{"compound": "copper nickel oxide Cu2NiO4", "space_group": "C2/c, No. 15", "method": "r²SCAN+U", "largest atom-resolved magnetic moment [μ_B]": 1.68, "saturation magnetization [T]": 0.00, "FM stabilisation energy against the most favourable competing order [meV per magnetic atom]": -12}
{"compound": "lithium barium arsenide LiBaAs", "space_group": "P-6m2, No. 187", "method": "HSE06@PBE", "calculated band-gap energy [eV]": 1.24}
{"compound": "Ag4VO4", "space_group": "I-4", "method": "r²SCAN+rVV10", "mass density [g cm⁻³]": 6.97, "energy above the convex hull of competing phases [meV per atom]": 40, "atomisation energy per atom [eV atom⁻¹]": 4.32, "electronic DOS g(EF) [per eV per atom]": 0.14}
{"compound": "LiLaPtSn", "space_group": "P63mc", "method": "PBE", "mean atomic volume [Å³ per atom]": 22.5}
{"compound": "intermetallic Li2RhIn", "space_group": "F-43m, No. 216", "method": "vdW-DF-cx", "DOS near EF (about ±0.2 eV) [states/eV per atom]": 0.363, "avg. Fermi velocity vF [10⁵ m/s]": 7.418}
{"compound": "strontium beryllium nitride SrBe2N2", "space_group": "I4/mcm, No. 140", "expt.": "volume = 11.93 Å³/atom (diffraction)", "method": "LAK", "mean atomic volume [Å³ per atom]": 12.1}
{"compound": "manganese titanium fluoride MnTiF5", "space_group": "C2/c, No. 15", "method": "r²SCAN+U", "largest atom-resolved magnetic moment [μ_B]": 4.18, "saturation magnetization [T]": 0.00, "FM stabilisation energy against the most favourable competing order [meV per magnetic atom]": -7}
{"compound": "B2 AuY", "expt.": "a = 3.559 Å (diffraction)", "method": "PBEsol", "mass density [g cm⁻³]": 10.59, "mean NN distance [angstrom]": 3.076, "lattice parameter a [angstrom]": 3.552, "average distance from the Y site to its 8 nearest neighbors [angstrom]": 3.076}
{"compound": "Hf5Pd3", "space_group": "P63/mcm", "method": "r2SCAN", "mass density [g cm⁻³]": 13.01, "energy above the convex hull of competing phases [meV per atom]": 120, "atomisation energy per atom [eV atom⁻¹]": 5.95, "electronic DOS g(EF) [per eV per atom]": 1.04}
{"compound": "GaSe, doped with 10^17.55 cm⁻³ P, grown at 800 °C with anion share 1", "method": "VASP (PBEsol)", "log10 of the free hole concentration p in cm⁻³": 17.24, "compensating charge density (log10 of the value in cm⁻³)": 16.34, "μ − μ_sat [eV]": -0.138}
{"compound": "magnesium vanadium oxide MgV2O4", "space_group": "P2_1/c, No. 14", "expt.": "MgV2O4 (tetragonally distorted spinel, I-4m2): ordered moment = 0.47 μB (for V, neutron diffraction)", "method": "r²SCAN+U", "largest atom-resolved magnetic moment [μ_B]": 1.48, "saturation magnetization [T]": 0.00, "FM stabilisation energy against the most favourable competing order [meV per magnetic atom]": -1}
{"compound": "P5S", "space_group": "Imm2, No. 44", "method": "r2SCAN", "enthalpy of formation [eV atom⁻¹]": -0.02}
{"compound": "sodium tungsten nitride Na9W2N7", "space_group": "R3, No. 146", "method": "HSE06", "calculated band-gap energy [eV]": 1.94}
{"compound": "Ca3CoGaO6", "space_group": "R-3c", "method": "r2SCAN", "mean atomic volume [Å³ per atom]": 11.2}
{"compound": "CaZn(SCN)4", "space_group": "I-4", "method": "r2SCAN", "enthalpy of formation [eV atom⁻¹]": -0.21}
{"compound": "gamma-CuTi-type AgZr", "expt.": "volume = 19.85 Å³/atom (diffraction)", "method": "LDA", "mean atomic volume [Å³ per atom]": 18.9}